Simulation summary

defect chalcopyrite Ga₂HgS₄, at 600 K; r²SCAN; κ_ph ∥ a: 1.1 W/m·K; lattice thermal conductivity κ_l in the b direction: 1.1 W/m·K; κ_lat (c axis): 1.1 W/m·K
ordered Hf₀.₆Zr₀.₄N (I4/mmm, No. 139), point defect C_N (next to 1 Hf and 5 Zr), 1 in 25; r²SCAN; D(E) averaged from about 0.4 eV below to about 0.4 eV above E_F: 0.312 states/eV per atom
In₃IrSc₃Sn₂ (P6̄2m, No. 189); r²SCAN; average volume per atom: 22.1 A^3/atom
fcc Ag(111)/cubic AuZn(111) interface; r2SCAN+rVV10; work of separation: 2.14 J/m^2; minimum atom–atom distance between film and substrate: 2.59 angstrom; contact potential difference V_CPD: 0.01 eV
K2TlVSe4 (I-42m), at 0.5 GPa; r²SCAN; unit-cell parameter a: 7.869 angstrom; cell length c: 7.718 angstrom; mass per unit volume: 4.513 g/cm3; nearest-neighbor distance averaged over all atoms: 2.627 angstrom; shortest K nearest-neighbour distance: 3.250 angstrom; first-shell K bond distance (max.): 3.250 angstrom
ordered MgTe₀.₇₅Se₀.₂₅ (R3m, No. 160); r2SCAN+rVV10; ab-plane effective electron mass: 0.24 m_e; electron effective mass m_e* along the c direction: 0.26 m_e
BBa₃PS₇ (Pnma, No. 62), at 300 K; r2SCAN+rVV10; cutoff frequency for 50% of the phonon heat transport: 32 1/cm; cutoff frequency for 90% of the phonon heat transport: 99 1/cm
C₃Ge₅ (R3m, No. 160), on the lattice of Si5C3; PET-OMAD-S (machine-learned potential) (remark: without LO-TO splitting); maximum zone-center phonon frequency (no LO-TO splitting): 1015 1/cm
BaO₃U (Imma, No. 74); r2SCAN+U; heat of formation: -3.44 eV/atom [observed: BaO3U (phase not stated): formation enthalpy = -1690 kJ/mol, or -3.503 eV/atom (single crystal, 298.15 K, selected value from critical review)]
2H-S₂W (P6₃/mmc, No. 194); rVV10; computed bandgap: 0.94 eV [observed: band gap = 1.4 eV (2H, bulk, indirect)]
BaCaGa₃ (Cmcm, No. 63); r²SCAN; reflectance trough wavelength: 490 nm; dip reflectivity R_dip: 38 %
Co(VO)₂(PO₄)₂·4H₂O (P1̄, No. 2); r2SCAN+U; mean atoms-in-molecules (AIM) charge on Co: 1.52 e; mean atoms-in-molecules (AIM) charge on V: 2.17 e; mean atoms-in-molecules (AIM) charge on H: 0.64 e; mean atoms-in-molecules (AIM) charge on P: 3.89 e; mean atoms-in-molecules (AIM) charge on O: -1.34 e
LaNiPRhSb (P4/nmm, No. 129); r²SCAN; density of states at the Fermi energy: 0.43 per eV per atom
AlBiPd₂Zr₂ (I4̄2d, No. 122); r2SCAN+SOC (remark: The undoped crystal's own electrons and holes change the coefficient by 10 μV/K or more up to 10¹⁹ per cm³ at 600 K and up to 10²⁰ at 900 K, and the second set's often at heavier doping and lower temperature too. Those values, of which some even have their sign reversed, hang on the gap, and on giving electrons and holes the same relaxation time. HSE06 gives these bands a gap of 0.68 eV); intrinsic S at T = 300 K (DOS scattering model): -903 uV/K; intrinsic S at T = 600 K (DOS scattering model): -464 uV/K; intrinsic S at T = 900 K (DOS scattering model): -330 uV/K
CsLiHgTe2 (I-4m2), Sb substituting for Hg, 1 in 5; r2SCAN+D3(BJ) (remark: doubtful: it includes the strain energy of another functional's geometry); energy of substitution: 1.67 eV
Ca₂Ga₄Ni₅ (Fmmm, No. 69); r²SCAN; energy width ΔE of the hyperbolic window: 0.00 eV; ⟨ε_2^inter⟩ (800–2500 nm): 39
BiInPt₂ (P6̄m2, No. 187); r²SCAN; unscreened plasma frequency: 6.24 eV; v_F,rms: 9.05 ×10⁵ m/s; ρλ: 12.0 ×10⁻¹⁶ Ω m²; smallest intraband plasma frequency: 4.53 eV; ħω_p (max): 6.94 eV; ρλ product along the best axis: 9.94 ×10⁻¹⁶ Ω m²
NaTe₂ (I4/mmm, No. 139); r2SCAN+rVV10; mass per unit volume: 4.80 g/cm3; cohesive energy: 2.57 eV/atom; DOS at E_F: 0.315 per eV per atom
K₃NbO₈ (I4̄2m, No. 121), conduction-band electrons; r2SCAN+SOC; maximum S²σ/τ at 300 K: 5.4 ×10¹⁰ W/(m K² s); maximum S²σ/τ at 600 K: 7.6 ×10¹⁰ W/(m K² s); maximum S²σ/τ at 900 K: 6.8 ×10¹⁰ W/(m K² s)
Sr2Ag3 (Immm); r²SCAN; unscreened Drude plasma energy: 4.35 eV; smallest principal value of unscreened ħω_p: 3.46 eV; lowest plasmon energy: 4.19 eV; energy width of the transparent range above the plasmon: 0.00 eV; plasmonic quality factor −ε_1/ε_2 at 633 nm: 1.2; solar absorptivity of the opaque material: 30 %
GdO₂Y (R3̄m, No. 166); r²SCAN; electric field gradient (EFG) V_zz at gadolinium nuclei: -52.5 ×10²¹ V/m²; asymmetry parameter of the electric field gradient at Gd: 0.01; size of the Gd NMR quadrupolar coupling C_Q: 1612 MHz; highest-frequency Gd NQR line: 806 MHz; electric field gradient (EFG) V_zz at yttrium nuclei: 10.4 ×10²¹ V/m²; asymmetry parameter of the electric field gradient at Y: 0.01
F₆KLiZr (P312, No. 149); r2SCAN+D3(BJ)-ATM (remark: doubtful); hole eff. mass (directional harmonic avg.): 7.160 m_e
Hf₃OZr (Cm, No. 8); r²SCAN; Fermi-level density of states g(E_F) in the presence of SOC: 0.54 per eV per atom; cohesive energy with SOC: 6.44 eV/atom
NiO₄S (Cmcm, No. 63); rev-vdW-DF2; Ni spin moment: 1.57 μ_B [observed: ordered moment = 2.1 μB (orthorhombic, for Ni, 4.2 K)]
P42/mnm TaO2(110) on I-42d ZnSiAs2(100); r2SCAN+rVV10; minimum atom–atom distance between film and substrate: 1.67 angstrom; interface dipole: -0.39 eV
La₂Te (I4/mmm, No. 139); r2SCAN+rVV10; shear elastic modulus: 29 GPa; tensile modulus: 74 GPa
As₂CuLa₂O₂Pt (P4̄m2, No. 115); r²SCAN; electric field gradient (EFG) V_zz at lanthanum nuclei: 8.97 ×10²¹ V/m²; asymmetry parameter of the electric field gradient at La: 0.04; size of the La NMR quadrupolar coupling C_Q: 44.7 MHz; highest-frequency La NQR line: 9.57 MHz; electric field gradient (EFG) V_zz at copper nuclei: 1.29 ×10²¹ V/m²; asymmetry parameter of the electric field gradient at Cu: 0.00
F₆GeHg₃Te₂ (C2/m, No. 12); r2SCAN+rVV10; average volume per atom: 19.4 A^3/atom
Mg3Sc4Ir (P4/mmm); GGA-PBEsol; heat of formation: -0.28 eV/atom
Br₄CrLi (P2/m, No. 10), at 300 K; r2SCAN+U+rVV10; κ_ph ∥ a: 0.76 W/m·K; lattice thermal conductivity κ_l in the b direction: 5.4 W/m·K; κ_lat (c axis): 2.1 W/m·K
Ca₃GeNi₇Si (R3m, No. 160); r²SCAN; unit-cell parameter a: 5.185 angstrom; cell length c: 22.92 angstrom; mass per unit volume: 5.899 g/cm3; nearest-neighbor distance averaged over all atoms: 2.494 angstrom
Sb2Te3 (P-3m1); r2SCAN+rVV10; shear elastic modulus: 16.1 GPa; tensile modulus: 40.9 GPa; Poisson's ratio (μ): 0.27; mass per unit volume: 6.23 g/cm3; bulk modulus: 28.7 GPa; universal anisotropy: 0.81 [observed: Sb2Te3 (R-3m): shear modulus = 18 GPa (polycrystal, 300 K, resonant ultrasound), Young's modulus = 45 GPa (polycrystal, 300 K, resonant ultrasound), bulk modulus = 40 GPa (equation of state with B' = 4.0); Sb2Te3 (rhombohedral, R-3m): density = 6.52 g/cm³ (298 K)]